Ti3SiC2 in P63/mmc was studied in PBE+D3, where its longitudinal speed of sound equals 9.31 km/s, its transverse speed of sound equals 5.74 km/s and its Debye temperature equals 830 K. Measurements on it find a longitudinal speed of sound of 9.14 km/s (polycrystal), a transverse speed of sound of 5570 m/s (312 MAX phase) and a Debye temperature of 663 K (312 MAX phase, calorimetric).
Within r2SCAN+rVV10, amorphous Si30.7B9.2O30.1N30.1 (remark: a learned potential made the glass) is found to have a longitudinal speed of sound of 8.04 km/s and a transverse speed of sound of 4.60 km/s.
Within r2SCAN+rVV10, amorphous Si62B27Ca11 oxynitride with 19% N (remark: a learned potential made the glass) is found to have a longitudinal speed of sound of 6.01 km/s and a transverse speed of sound of 3.44 km/s.
amorphous Si27.3Al3.8B3.5O65.5 was studied in r2SCAN+rVV10 (remark: a learned potential made the glass; the cells have voids), where its longitudinal speed of sound equals 5.82 km/s and its transverse speed of sound equals 3.37 km/s.